Simulation summary

Mn2Rh3Al (Cmmm) (pH: 7) was studied in a Pourbaix diagram (r2SCAN, with tabulated energies of ions and oxides), where its thermodynamic driving force for aqueous decomposition at pH 7 and a potential of 0 V equals 0.69 eV atom⁻¹ and its fraction of non-O, non-H atoms dissolved or released as gas at pH 7 and 0 V equals 33 %.
Sc2Ta4C3P3 (C2/c) was studied in r2SCAN meta-GGA, where its mean net atomic charge of Sc from Bader analysis equals 1.63 e, its mean net atomic charge of Ta from Bader analysis equals 1.74 e, its mean net atomic charge of C from Bader analysis equals -2.00 e and its mean net atomic charge of P from Bader analysis equals -1.42 e.
Mg3Nb2O8 (C2/m) was studied in r2SCAN meta-GGA, where its V/N equals 11.7 A^3/atom.
The (11-20) surface of PbSnTeSe (R3m) was studied in r2SCAN+rVV10, where its specific surface energy equals 0.44 J/m^2.
V(Pd)^0 in MgPd4Zn2Ga (P4/mmm) (32-atom simulation cell) was studied in v2-sregTM, where its density of states within about 0.4 eV of the Fermi energy equals 0.329 states/eV per atom.
N(S) in Cu2ZnSiTe2S2 (C2) (optimal growth conditions for forming the defect) was studied in r2SCAN with HSE06 band edges, where its formation energy E_f of the defect with charge 0 for a Fermi level at the top of the valence band equals 3.04 eV and its formation energy E_f of the defect with charge -1 for a Fermi level at the top of the valence band equals 3.26 eV.
the cubic ScPt(110)/tetragonal ScPO4(110) interface was studied in r2SCAN+rVV10, where its shortest distance across the interface equals 2.15 angstrom and its interface dipole barrier equals -0.389 eV.
Sr6Pt(CN2)2N3 (P21212) was studied in HSE06 hybrid DFT, where its calculated band gap equals 1.05 eV.
Within r2SCAN meta-GGA, ZrV3C4 (Pmm2) is found to have a lowest ω_opt(Γ) (< 0 if imaginary) of 123.2 cm-1.
Within HSE06 hybrid DFT, the V(Zr)–Ti(Zr) center in monoclinic zirconia (P21/c) (remark: Ti_Zr–v_Zr can rearrange into a lower defect) is found to have a metastable ε(3−/4−) − E_v of 1.70 eV and a metastable E_c − ε(3−/4−) of 3.51 eV.
Within r2SCAN+SOC, Fe2Ni5Rh (Pbam) is found to have a magnetocrystalline anisotropy energy per unit volume of 0.15 MJ/m³, a magnetocrystalline anisotropy energy of 0.012 meV per magnetic atom, an anisotropy field of 0.28 T, a hardness parameter κ of 0.32, a theoretical maximum energy product of 240 kJ/m³ and a total spin magnetisation (μ₀M_spin) of 1.36 T.
Pm-3m NiAl(110) on Pnma SrSnO3(001) was studied in r2SCAN+rVV10 (remark: this method failed a lab check: work of separation), where its work of separation equals 1.97 J/m^2.
Within r2SCAN+rVV10, Hg3SnO2F6 (P-3m1) is found to have an energy above the convex hull of 0.0 meV/atom, an atomization energy per atom of 3.17 eV atom⁻¹, a D_calc of 6.89 g/cc and a formation energy with SOC of -1.765 eV atom⁻¹.
Li3YSc2Te6 (C2/m) was studied in r2SCAN+SOC, where its Δ_SO equals 0.93 eV, its valence-band spin splitting equals 0.00 meV, its valence-band spin-splitting coefficient α equals 0.00 eV Å, its conduction band spin-splitting energy equals 0.00 meV and its conduction-band spin-splitting coefficient α equals 0.00 eV Å.
C2/m Ni3Sn4(20-1) on Fm-3m Cu(111), fit 3 was studied in r2SCAN+rVV10, where its work of separation equals 2.48 J/m^2, its shortest distance across the interface equals 2.42 angstrom and its contact potential difference Φ(film) − Φ(substrate) equals -0.460 eV.
HfTi3Bi2As2 (P3m1) was studied in r2SCAN meta-GGA, where its bare plasma frequency ω_pl equals 2.05 eV, its r.m.s. Fermi speed equals 3.01 ×10⁵ m/s, its ρλ equals 38.7 ×10⁻¹⁶ Ω m², its lowest plasma frequency ω_p equals 1.85 eV, its largest principal plasma frequency equals 2.14 eV and its ρλ product along the best axis equals 34.7 ×10⁻¹⁶ Ω m².